compound  symmetry  case  measured  method  result
hafnium diantimonide  P4/nmm, tetragonal  -  -  DFT (r2SCAN)  density ρ 9.64 g/cm^3; energy relative to the most stable decomposition products 69 meV per atom; energy of cohesion 4.22 eV atom⁻¹; total DOS at the Fermi energy 0.37 per eV per atom
CaBi2Te4  R-3m  -  -  optB86b-vdW  density ρ 6.70 g/cm^3; energy relative to the most stable decomposition products 23 meV per atom
KNaAu  Pnma, orthorhombic  -  -  DFT (r2SCAN)  formation energy from the elements -0.2 eV atom⁻¹
iridium(III) fluoride  R-3c, rhombohedral  -  -  DFT (PBE)  net magnetic moment μ 0.0 Bohr magnetons per atom
SnSi2O6  C2  -1.5% uniaxial strain along [100]  -  rigid-ion Morse (force field)  E(ε) − E(0) 0.455 meV per atom; uniaxial stress (tension positive) -0.614 GPa
MnTe  P63/m  -  MnTe (P63/mmc): volume 24.89 Å³/atom (diffraction)  DFT (PBEsol)  atomic volume 22 Å³/atom
Al5Si5C5N4  P3m1, trigonal  -  -  DFT (r2SCAN)  atomic volume 11 Å³/atom
CrAsS8  P1  -  -  DFT (PBE)  formation energy from the elements -0.2 eV atom⁻¹
FeBrF2  P42/mnm, tetragonal  -  -  r²SCAN+U  formation energy from the elements -1.9 eV atom⁻¹
OsS2  Pnnm  -  -  PET-OMAD-S (machine-learned potential)  G_VRH 116.6 GPa; Young's modulus E in the Hill approximation 284.7 GPa; Poisson's ratio from the Hill-averaged bulk and shear moduli 0.220; longitudinal wave velocity of the polycrystalline aggregate 5.934 km/s; polycrystalline transverse sound velocity 3.554 km/s; Debye temperature (elastic) 472.1 K
Gd2YbTlN  P4/mmm, tetragonal  -  -  DFT (r2SCAN)  density ρ 10.30 g/cm^3; energy relative to the most stable decomposition products -41 meV per atom; energy of cohesion 4.42 eV atom⁻¹; total DOS at the Fermi energy 0.64 per eV per atom
fluorite calcium difluoride  -  +1% isotropic strain within the (111) plane  unstrained CaF2 (fluorite, Fm-3m): band gap 12.11 eV (298 K)  HSE06@PBE  computed VBM–CBM gap 9.4 eV
Ga4AlBi5  Imm2, orthorhombic  -  -  DFT (PBEsol)  G_VRH 20.31 GPa; Young's modulus E in the Hill approximation 52.48 GPa
SnGeTe2  R3m, rhombohedral  -  -  r²SCAN+rVV10  computed min. direct gap 0.58 eV
Ag2Mo3O9(SeO3)  P21/c, monoclinic  -  -  hybrid DFT (HSE06)  computed VBM–CBM gap 2.7 eV
Li2SrCa2O4  R-3m, rhombohedral  -  -  an optimally tuned hybrid (PBE-based)  tuned percentage of short-range HF exchange 28.2 %; spread Ω of the Wannier function used in the optimal tuning 1.25 Å²